Simulation summary

crystal; space group; case; expt.; theory; remark; top zone-centre optical mode [1/cm]
chalcopyrite AlCuSe2; I-42d, tetragonal; biaxially strained by -1% in the (100) plane; -; GGA-PBEsol; without LO-TO splitting; 361
In5S5Br; Pmn2_1, orthorhombic; -; -; r²SCAN; without LO-TO splitting; 328
Sc6O5; C2/m, monoclinic; -; -; GGA-PBEsol; without LO-TO splitting; 480
Cd2ZnLa3; P4/mmm, tetragonal; -; -; PET-MAD-S 1.6 (machine-learned potential); without LO-TO splitting; 110
Al2Cu2NiPtTi2; P-4m2, tetragonal; -; -; HSE06; without LO-TO splitting; 332
AlCsSe3; Cc, monoclinic; biaxially strained by -0.8% in the (001) plane; -; HSE06; without LO-TO splitting; 404
ordered AlP0.75As0.25; R-3m, rhombohedral; -; -; LDA; without LO-TO splitting; 356
ordered In0.75Ga0.25P0.25Sb0.75; Pm, monoclinic; [001]–[010] shear strain: +1.5%; -; r²SCAN; without LO-TO splitting; 284
Mg3Au2In; P4/mmm; -; -; HSE06; without LO-TO splitting; 274
HgPtW; P4/nmm, tetragonal; using the WPtAg cell parameters; -; MACE-MPA-0 (machine-learned potential); without LO-TO splitting; 193
TlHgKCl6; P312, trigonal; -; -; GGA-PBEsol; without LO-TO splitting; 242
InCuSb; Fmmm, orthorhombic; -; -; MACE-MPA-0 (machine-learned potential); without LO-TO splitting; 126
RuLi2F6; P4_2/mnm, tetragonal; -; -; r²SCAN; without LO-TO splitting; 644
LaCu2Au; P4/mmm; -; -; GGA-PBEsol; without LO-TO splitting; 152
ordered Mg0.8Zn0.2O; I4/mmm, tetragonal; biaxially strained by +1.2% in the (001) plane; -; GGA-PBEsol; without LO-TO splitting; 638
ordered Cs0.5Rb0.5MgP; P4mm, tetragonal; -; -; PET-MAD-S 1.6 (machine-learned potential); without LO-TO splitting; 330
Hf2ZrS2Se4; P3m1, trigonal; using the ZrPt2S2Se4 cell parameters; -; r2SCAN+D3(BJ); without LO-TO splitting; 338
IrCu2; C2/m; -; -; PET-OMat-S (machine-learned potential); without LO-TO splitting; 244
hexagonal close-packed Ti; -; uniaxial [11-20] strain of -0.5%; -; MACE-MPA-0 (machine-learned potential); without LO-TO splitting; 116
monoclinic TaLaO4; P2_1/c, monoclinic; -; highest zone-centre phonon 832 cm⁻¹ (polycrystal, 97.5% dense, infrared reflectivity fit); r²SCAN; without LO-TO splitting; 866
SnZnAsSb; R3m, rhombohedral; -; -; r²SCAN; without LO-TO splitting; 232
MgCaC4; Cmmm, orthorhombic; -; -; PET-MAD-S 1.6 (machine-learned potential); without LO-TO splitting; 1972
Co3FeHf2; P6_3/mmc, hexagonal; -; -; PET-OMat-S (machine-learned potential); without LO-TO splitting; 311
SnS2; R-3m, rhombohedral; -; SnS2 (P-3m1): highest zone-centre phonon 339 cm⁻¹ (single crystal, room-temperature far-infrared reflectivity); r2SCAN+rVV10; without LO-TO splitting; 352